First-principles data

Mn₃PaSe₆ [R3] by DFT-r2SCAN => resistivity times mean free path along worst axis 61.3 ×10⁻¹⁶ Ω m², spin polarisation of current 100 %
PtGeO₄ [P2/m] by DFT-r2SCAN => bulk over shear modulus 2.14, longitudinal sound speed 6.67 km/s, transverse sound speed 3.58 km/s, mean sound speed 3.99 km/s, Debye temperature 550 K, minimum lattice thermal conductivity 1.6 W/(m K)
RuSi [C2/m] by DFT-r2SCAN => rms displacement along one axis at 0 K (Ru) 0.032 Å, rms displacement along one axis at 0 K (Si) 0.047 Å
Al₃SbO₆ [C2/m] by r2SCAN+rVV10 => net moment 0.00 μB/atom
Li4PbMnO6 [C2] by r2SCAN+U => electrons per atom (filled shells, O 2p) 5.1, band centre from the valence band top (filled shells, O 2p) -1.90 eV
chalcopyrite MgSnAs₂ [I4̄2d], temperature: 900, bands: hse06, carriers: electrons, doping: 19 by phonons at Γ and the response to a field (r2SCAN) => static permittivity, as AMSET was given it 12.1, polar phonon's effective energy 31 meV
Ti₃TaRu₄ [Pmmm] by DFT-r2SCAN => theoretical band gap with spin-orbit coupling 0.00 eV
C₆H₁₂N₂O₄ [P1̄] by rVV10 => volume 8.1 Å³/atom; vs experiment: volume 8.17 Å³/atom (120 K, diffraction)